Calculated properties

VRu2Zn in Fm-3m by r2SCAN => V 3d PDOS at E_F (states/eV/V atom) 0.46, Ru 4d PDOS at E_F (states/eV/Ru atom) 1.20, Zn 3d PDOS at E_F (states/eV/Zn atom) 0.047
AgCuPtO4 in Imma, orthorhombic by r2SCAN+U => 4d orbital population per Ag atom (occupied states) 9.7, occupied Ag 4d band center relative to the Fermi level -2.44 eV, 3d orbital population per Cu atom (occupied states) 9.2, occupied Cu 3d band center relative to the Fermi level -3.83 eV, 5d orbital population per Pt atom (occupied states) 7.5, occupied Pt 5d band center relative to the Fermi level -4.18 eV
Tl2Cu2SnS4 in Ibam, orthorhombic by LAK => V/N 24.7 Å3/atom [measured: volume = 22.58 Å³/atom (175 K, diffraction)]
BaPbAl4O8 in Imm2, orthorhombic by HSE06 => calculated band gap 5.67 eV